Computed values

Formula; Symmetry; System; measured; Method; Result
LaAl3O6; C2/c; -; -; r²SCAN; effective mass of electrons 0.49 m₀
Cs₂KRbSe₂; P-4m2; constrained to the Cs₂KRbTe₂ lattice; -; HSE06; calculated VBM–CBM gap 2.26 eV
ZrCoBC; P4/nmm; -; -; r²SCAN; on-site magnetic moment m_Co 0.13 Bohr magnetons
Mg3Sn(CO3)4; R32; -; -; r²SCAN; "11 component of the elastic stiffness tensor in Voigt notation 215 GPa; 12 component of the elastic stiffness tensor in Voigt notation 99.3 GPa; 13 component of the elastic stiffness tensor in Voigt notation 64.1 GPa; 33 component of the elastic stiffness tensor in Voigt notation 123 GPa; 44 component of the elastic stiffness tensor in Voigt notation 40.3 GPa; 14 component of the elastic stiffness tensor in Voigt notation 19.8 GPa"
phenakite-type BeP₂N₄; -; -; -; HSE06; calculated VBM–CBM gap 5.59 eV
BaAl₅; P6/mmm; -; -; r²SCAN; ΔEf -0.16 eV per atom
CuAlGeS₄; I-4; -; -; r²SCAN; "highest linear electro-optical (Pockels) coefficient 2.42 pm/V; largest EO figure of merit n³r 40.8 pm/V; largest n³r divided by the dielectric constant along the field 4.60 pm/V"
Tl3In3CrBr8; C2/m; -; -; r²SCAN+U+rVV10 shifted to the HSE06 gap; "calculated absorption onset relative to the band gap 0.23 eV; direct absorption onset at α = 10 μm⁻¹ 3.56 eV; α_direct at λ = 589 nm 0.00 per μm; ideal solar cell efficiency for a 0.5 μm thick absorber with direct absorption only 7.9 %"
monoclinic TmNbO₄; -; -; -; r²SCAN; "root-mean-square displacement of Tm along one axis at 298 K 0.064 angstrom; root-mean-square displacement of Nb along one axis at 298 K 0.061 angstrom; root-mean-square displacement of O along one axis at 298 K 0.080 angstrom"
PdCo₈; I4/mmm; biaxially strained by +2% in the (001) plane; -; SevenNet-0 (machine-learned potential); lowest Γ-point phonon frequency excluding acoustic modes (imaginary reported as negative) 98.86 cm-1
spinel Ni₂GeO₄; -; -; ordered moment 2.2 μB (cubic, for Ni, 4.2 K); PBEsol+SOC; "largest local magnetic moment (spin contribution) 1.542 Bohr magnetons; largest single-atom μ_orb (magnitude) 0.143 Bohr magnetons"
scheelite-type HfGeO₄; -; -; -; r²SCAN; "root-mean-square displacement of hafnium along the c axis at 298 K 0.051 angstrom; √⟨u_⊥c²⟩ of Hf at 298 K 0.053 angstrom; root-mean-square displacement of germanium along the c axis at 298 K 0.061 angstrom; √⟨u_⊥c²⟩ of Ge at 298 K 0.051 angstrom; root-mean-square displacement of oxygen along the c axis at 298 K 0.068 angstrom; √⟨u_⊥c²⟩ of O at 298 K 0.069 angstrom"
Fr2Ag2HfSe4; C222; -; -; r²SCAN+rVV10; valence-band separation Ev1 − Ev2 0.12 eV
MoIr; P-6m2; -; MoIr (Pmma): volume 14.64 Å³/atom (diffraction); r²SCAN+SOC; cell volume per atom 14.7 Å^3/atom
ScTaRu₂; Fm-3m; -; -; r²SCAN; net magnetic moment μ 0.00 μB/atom
CaLa₂Se₄; P2/m; -; -; r²SCAN+rVV10; "[101]-direction electron mass 0.35 m₀; conduction-band effective mass along b 0.37 m₀; [10−1]-direction electron mass 3.2 m₀"